{"compound": "CaFeAs2O6", "space_group": "R3", "method": "LDA", "remark": "doubtful: it includes the strain energy of another functional's geometry", "E_form [eV/atom]": -1.7}
{"compound": "orthorhombic strontium tellurate", "space_group": "Pbcn", "method": "r²SCAN", "mean phonon frequency ⟨ω⟩ for Sr atoms [cm⁻¹]": 130, "mean phonon frequency ⟨ω⟩ for Te atoms [cm⁻¹]": 251, "mean phonon frequency ⟨ω⟩ for O atoms [cm⁻¹]": 448}
{"compound": "tetragonal Bi2Pd4Hf3Sb2", "space_group": "I-42m", "method": "r²SCAN", "highest LO frequency of the IR-active modes [cm⁻¹]": 197}
{"compound": "tetragonal Au3AgSr2Ge4", "space_group": "P-4m2", "method": "r²SCAN", "G [GPa]": 23.7, "Young's modulus of elasticity [GPa]": 64.6, "Poisson's ratio σ": 0.36, "ρ [g/cm³]": 8.99, "bulk modulus B [GPa]": 77.4, "universal elastic anisotropy (AU)": 0.20}
{"compound": "orthorhombic Si2CN4", "space_group": "Aea2", "system": "missing N atom (v_N), crystallographic site 8b, atomic coordinates (0.03, 0.09, 0.06)", "method": "r2SCAN with HSE06 band edges", "remark": "further charges may be stable", "number of unpaired electrons per defect of charge +1": 0.00, "number of unpaired electrons per defect of charge 0": 1, "number of unpaired electrons per defect of charge -1": 0.00}
{"compound": "tetragonal NbSr2O4", "space_group": "I4/mmm", "system": "uniaxial strain ∥ [110]: +2%", "method": "r²SCAN", "cell length a [Å]": 4.033, "lattice constant c [Å]": 12.64, "ρ [g/cm³]": 5.367, "mean nearest-neighbor separation [Å]": 2.144, "d_min(Sr–first shell) [Å]": 2.417, "first-shell Sr bond distance (max.) [Å]": 2.417}
{"compound": "CsRb2SbCl6", "space_group": "R3", "system": "121Sb Mössbauer spectrum", "method": "r2SCAN+rVV10", "Sb isomer shift relative to InSb [mm/s]": -10.45, "Sb quadrupole interaction eQV_zz [mm/s]": 0.76, "electric field gradient Vzz at Sb [×10²¹ V/m²]": -1.73, "Sb quadrupolar asymmetry parameter ηQ": 0.00}
{"compound": "monoclinic PrKSiSe4", "space_group": "P21", "method": "r2SCAN+rVV10", "maximum phonon frequency [cm⁻¹]": 476, "highest LO phonon frequency at Γ [cm⁻¹]": 474, "average phonon wavenumber [cm⁻¹]": 159, "equivalent Debye temperature for the first phonon frequency moment [K]": 306, "largest phonon band gap [cm⁻¹]": 171, "vibrational zero-point energy [meV/atom]": 29.7}
{"compound": "tetragonal ZnHgSi2As4", "space_group": "I-4", "method": "HSE06 with spin-orbit coupling", "calculated energy gap [eV]": 1.4}
{"compound": "Hf9W4B", "space_group": "P63/mmc", "method": "r²SCAN", "G [GPa]": 77, "Young's modulus of elasticity [GPa]": 199}
{"compound": "orthorhombic Pd3La2Si", "space_group": "Pmm2", "method": "r²SCAN", "density of electronic states at εF [per eV per atom]": 0.53}
{"compound": "tetragonal Mn2Pr2O3Se2", "space_group": "I4/mmm", "system": "calculated at 300 K", "method": "r²SCAN", "cutoff frequency for 50% of the phonon heat transport [cm⁻¹]": 109, "cutoff frequency for 90% of the phonon heat transport [cm⁻¹]": 411}
{"compound": "monoclinic Cu2Na2S3", "space_group": "C2/m", "method": "r²SCAN", "mean Bader charge on sodium atoms [e]": 0.86, "mean Bader charge on copper atoms [e]": 0.54, "mean Bader charge on sulfur atoms [e]": -0.93}
{"compound": "rhombohedral HgRb2Cs2P2", "space_group": "R-3m", "method": "HSE06", "calculated energy gap [eV]": 1.5}
{"compound": "(100)-oriented tetragonal SnHgRb2Te4 surface", "space_group": "I-42m", "system": "terminated by 2 Te, with Rb2HgSn beneath, from the bulk band edges", "method": "HSE06", "surface electron affinity χ [eV]": 4.4}
{"compound": "monoclinic In6As2PSb3", "space_group": "C2/m", "method": "PET-MAD-S 1.6 (machine-learned potential)", "shear sound speed (polycrystalline) [km/s]": 1.933, "θD^el [K]": 219.7}
{"compound": "Ca6Se5S", "space_group": "C2/m", "system": "electrons", "method": "HSE06 with spin–orbit coupling", "S at carrier concentration 1e+18 cm⁻³ and T = 600 K [μV/K]": -579, "S at carrier concentration 1e+19 cm⁻³ and T = 600 K [μV/K]": -382, "S at carrier concentration 1e+20 cm⁻³ and T = 600 K [μV/K]": -193, "S at carrier concentration 1e+21 cm⁻³ and T = 600 K [μV/K]": -54}
{"compound": "cubic Zn2Ag6Cu3Si2", "space_group": "I-43m", "method": "r²SCAN", "G [GPa]": 27, "Young's modulus of elasticity [GPa]": 75}
{"compound": "triclinic MnCsS3", "space_group": "P-1", "system": "calculated at 300 K", "method": "r2SCAN+rVV10", "median group velocity of heat-carrying phonons along the direction of lowest thermal conductivity [km/s]": 0.83, "median heat-carrier lifetime in the least thermally conductive direction [ps]": 4.5}
{"compound": "amorphous HfO2-Lu2O3 (molar ratio 71.8:28.2)", "method": "r²SCAN", "remark": "a learned potential made the glass", "total dielectric constant (electronic + ionic)": 17.538}
{"compound": "tetragonal Ba2SiAs4", "space_group": "I-42d", "system": "temperature: 300, bands: hse06, carriers: electrons, doping: 19", "method": "strained cells' stresses (r2SCAN)", "P-wave modulus (AMSET input) [GPa]": 79}
{"compound": "Ba3(BO3)(PO4)", "space_group": "P63mc", "method": "HSE06", "ε∞": 2.89, "optical index n": 1.70, "optical birefringence": 0.027, "reflectance in the transparent region below the gap": 0.067, "electronic polarizability [Å³ per formula unit]": 17.9}
{"compound": "orthorhombic TiLaCaO4", "space_group": "Aem2", "method": "r2SCAN+U", "electron m* (∥ c) [m₀]": 1.4, "electron effective mass along the b axis [m₀]": 1.9, "effective mass of electrons along the crystallographic a axis [m₀]": 2.6}
{"compound": "cubic PSN", "space_group": "Fm-3m", "method": "HSE06", "calculated min. direct gap [eV]": 3.666, "expt.": "Pb2ScNbO6 (alloy, Pm-3m): band gap = 3.2 eV (optical absorption edge)"}